Calculated properties

Formula  Space group  Functional  Volume [Å³ per atom]  expt.
TaSn  P63/mmc  DFT-PBEsol  26.7  -
RuCuAl  #74  PET-OMat-S (machine-learned potential)  13.2  -
Sr2IrO3  Immm  DFT-r2SCAN  15.1  -
Ca9Si4O16(O2)  #14  DFT-HSE06  13.8  -
orthorhombic perovskite TbFeO3  -  r²SCAN+U  11.3  volume 11.39 Å³/atom (diffraction)
K2Sb2SeS3  #1  r²SCAN+rVV10  29.6  -
Sc4Zr2Si3B3Se3  #189  DFT-r2SCAN  15.8  -
LaIr2Al3  #12  DFT-r2SCAN  18.5  -